{"compound": "Al3InN4", "space_group": "Pm-3m", "method": "TASK", "median optical excitation energy [eV]": 10.14}
{"compound": "Hf4Zr6Rh9AuPb2Bi8", "space_group": "P-4", "system": "temperature: 900, bands: hse06, carriers: electrons, doping: 19", "method": "r2SCAN's bands fitted to HSE06's (with spin-orbit coupling)", "E_g used (HSE06+SOC) [eV]": 1.10}
{"compound": "Tl3CrSe4", "space_group": "I-43m", "method": "r2SCAN+rVV10", "remark": "metallic, and in good metals electrons carry most of the heat", "B/G ratio": 3.27, "longitudinal wave velocity [km s⁻¹]": 2.39, "transverse speed of sound [km s⁻¹]": 1.12, "average acoustic velocity [km s⁻¹]": 1.26, "θ_D [K]": 123, "minimum lattice contribution to the thermal conductivity [W/m·K]": 0.28}
{"compound": "Gd(SO4)Cl", "space_group": "P21/c", "system": "T = 300 K", "method": "DFT (r2SCAN)", "frequency below which phonons contribute 90% of κ_L in 100 nm grains [cm⁻¹]": 200}
{"compound": "2H-AgCoO2", "method": "r2SCAN+U", "shear elastic modulus [GPa]": 59.9, "Young's modulus E [GPa]": 162, "Poisson ratio": 0.36, "density ρ [g/cm^3]": 7.57, "bulk modulus under hydrostatic loading [GPa]": 185, "universal anisotropy index A^U": 6.1}
{"compound": "K3GdV2O8", "space_group": "P21/m", "method": "DFT (r2SCAN)", "valence band edge splitting ΔE_v between spin channels [eV]": 0.02, "opposite-spin conduction band edge above the CBM [eV]": 0.03}
{"compound": "CaGe", "space_group": "Cmcm", "method": "DFT (r2SCAN)", "net spin moment [μB per atom]": 0.00}
{"compound": "Cu2MgSiS4", "space_group": "Pmn21", "method": "DFT (r2SCAN)", "lattice thermal conductivity along the most conductive direction at room temperature (BTE, r2SCAN) [W/m·K]": 5.33, "r2SCAN gain in phonon thermal conductivity at room temperature with all elements monoisotopic [%]": 0.56}
{"compound": "Sc2CuZn3", "space_group": "R-3m", "method": "DFT (r2SCAN)", "density ρ [g/cm^3]": 6.027, "mean nearest-neighbour distance [Å]": 2.718, "unit cell dimension a [Å]": 5.148, "unit cell dimension c [Å]": 12.59, "mean distance between the copper site and the 6 closest atoms [Å]": 2.571}
{"compound": "Ba3Pd4In2", "space_group": "C2/m", "method": "DFT (r2SCAN)", "average volume per atom [Å^3/atom]": 27.4}
{"compound": "A-site-ordered perovskite CaCu3Mn4O12", "system": "double counting: following, kelvin: 600", "method": "PBEsol+DMFT at 600 K", "relative DMFT spectral weight of the magnetic ions at the poorer gap edge (taken as 0 for no gap or a gap set by a wide band) [%]": 46}
{"compound": "pekovite (SrSi2B2O8)", "method": "DFT (r2SCAN)", "average volume per atom [Å^3/atom]": 11.1, "experiment": "volume 11.08 Å³/atom (diffraction)"}
{"compound": "Ba3Mn2IrO9", "space_group": "R-3m", "method": "r2SCAN+U", "ΔE_f [eV/atom]": -2.31}
{"compound": "KLiGeCl6", "space_group": "F-43m", "method": "LDA+SOC", "remark": "without LO-TO splitting", "top zone-centre optical mode [cm⁻¹]": 332}
{"compound": "La3Ni4Sn2", "space_group": "C2/m", "method": "DFT (r2SCAN)", "interband ε_2 at 0.5 eV": 61, "interband ε_2 at 0.75 eV": 42, "interband ε_2 at 1 eV": 31, "interband ε_2 at 1.25 eV": 22, "interband ε_2 at 1.5 eV": 23, "interband ε_2 at 2 eV": 20}
{"compound": "P2O2Te", "space_group": "I4/mmm", "method": "HSE12", "density of electronic states g(E) within roughly 0.2 eV on either side of the Fermi level [states/eV per atom]": 0.151}